compound, symmetry, system, method, remark, result, expt.
ZrHfO4 (zirconium hafnium oxide), I4_1/a, -, PBEsol, without LO-TO splitting, top optical phonon 699 cm⁻¹, -
TaNbN2 (tantalum niobium nitride), P-6m2, -, r²SCAN, -, lowest optical phonon at the zone centre (negative if imaginary) 179.8 cm⁻¹, -
YMoSe3, P3m1, "sheet, 1 layer", PBE+D3(BJ), -, cleavage energy 0.52 J/m², -
NaGaCl2 (sodium gallium chloride), Cmcm, -, r²SCAN+rVV10, -, theoretical band gap 1.59 eV, -
Ta3N5, Cmcm, "+1.6% biaxial strain in the (001) plane, other dimensions held", PET-OMat-S (machine-learned potential), -, "energy relative to the unstrained cell 11.67 meV/atom; mean in-plane stress, positive in tension 8.611 GPa", -
CrIrO4 (chromium iridium oxide), Cmmm, -, r²SCAN+U, the magnetic order is undecided, net moment 0.27 μB per atom, -
Ba3Al2Sn2, Immm, -, "phonons alone in PBEsol, at 300 K", -, mean free path of electrons at 300 K 5.3 nm, -
rocksalt scandium nitride, Fm-3m, -, r²SCAN, -, volume 11.5 Å³ per atom, volume = 11.46 Å³/atom (diffraction)
intermetallic TiTa6W, P4/mmm, -, r²SCAN+rVV10, -, largest atomic moment 0.62 μB; magnetisation 0.00 T; size of the spin polarisation at Fermi level 0.0 %; lead of parallel spins over the best other order -7 meV per magnetic atom, -
CsMnF4, P4/mbm, -, PBE, -, density 4.06 g/cm³; energy above competing phases 4 meV/atom; cohesive energy 4.19 eV/atom, -
Ca2AsCl, R-3m, -, HSE06, -, theoretical band gap 2.13 eV, -
BiTe2, P4/nmm, -, r²SCAN+rVV10, -, net moment 0.00 μB per atom, -
Ti2LuB2O, Cmmm, -, PBE, -, shear modulus 155.1 GPa; Young's modulus 365 GPa, -
potassium azide (KN3), R-3m, -, r²SCAN, -, net moment 0.00 μB per atom, -
LiRh6B4 (lithium rhodium boride), P-6m2, -, r²SCAN, -, density 8.96 g/cm³; cohesive energy 5.63 eV/atom; states at Fermi level 0.519 per eV per atom, -
Ta2MoN3, P-6, -, MACE-MPA-0 (machine-learned potential), -, lowest optical phonon at the zone centre (negative if imaginary) 53.27 cm⁻¹, -